Simulation summary

We ran r2SCAN+rVV10 on orthorhombic Cs₂BaZnBi₂ (Pmc2₁) and found that its energy above hull (E_hull) is 49 meV per atom, its cohesive energy of the solid is 2.41 eV/atom, its N(EF) is 0.02 per eV per atom, its unrenormalized Sommerfeld coefficient γ0 is 0.30 mJ/(mol K²), its density is 5.93 g/cm³ and its E_form (SOC) is -0.638 eV/atom.

In experiments on RbI (Fm-3m), the linear thermal expansion coefficient is 38 10⁻⁶/K (295 K, compiled room-temperature measurements), the Grüneisen parameter is 1.56 (NaCl structure, from thermal data), the heat capacity is 53.18 J/(mol K) (298 K) and the standard entropy is 118 J/(mol K) (cubic, 298 K). When rocksalt RbI is calculated with r²SCAN, the αV/3 (300 K) is 39.12 ppm/°C, the overall Grueneisen parameter (T = 300 K) is 1.601, the CP(T = 300 K) is 52.32 J/(mol K) and the entropy at 298.15 K is 117.12 J/(mol K).

We ran PBEsol+DMFT on tetragonal TiCuAl₂ (P4/mmm) and found that its electronic specific heat coefficient Cel/T is 6.728 mJ/(mol K²).

When monoclinic Sn₂Nb₂O₇ (C2/m) is calculated with a learned potential, harmonic, at constant volume, without any electrons' part, on a structure that the potential relaxed and DFT didn't, the MLIP harmonic CV(298 K) is 218 J/(mol K).

When trigonal CaMg₅As₄ (P3̄m1) is calculated with r²SCAN, the wavenumber of the lowest-lying optical phonon at the Brillouin zone centre (negative if imaginary) is 63.23 cm⁻¹, the αV/3 (300 K) is 15.48 ppm/°C, the overall Grueneisen parameter (T = 300 K) is 1.532, the CP(T = 300 K) is 235.7 J/(mol K) and the entropy at 298.15 K is 312.2 J/(mol K).

We ran r²SCAN on tetragonal Sc₅Ir₄Au (P4/mmm) and found that its energy above hull (E_hull) is 0.0 meV per atom, its cohesive energy of the solid is 6.28 eV/atom, its N(EF) is 0.28 per eV per atom, its unrenormalized Sommerfeld coefficient γ0 is 6.6 mJ/(mol K²), its density is 11.54 g/cm³ and its E_form (SOC) is -1.065 eV/atom.

We ran r2SCAN+DMFT at 600 K with a fixed double counting on orthorhombic La₄Ni₃Ge (Pmm2) and found that its proportion of states on the magnetic ions at the poorer edge of the DMFT band gap, defined as 0 if the gap is absent or set by a broad band is 0.00 % and its electronic heat capacity coefficient by DMFT is 18.32 mJ/(mol K²).

We ran PBEsol+DMFT on orthorhombic HfCoSi (Pnma) (+1.8% shear strain between [001] and [100]) and found that its electronic specific heat coefficient Cel/T is 5.913 mJ/(mol K²).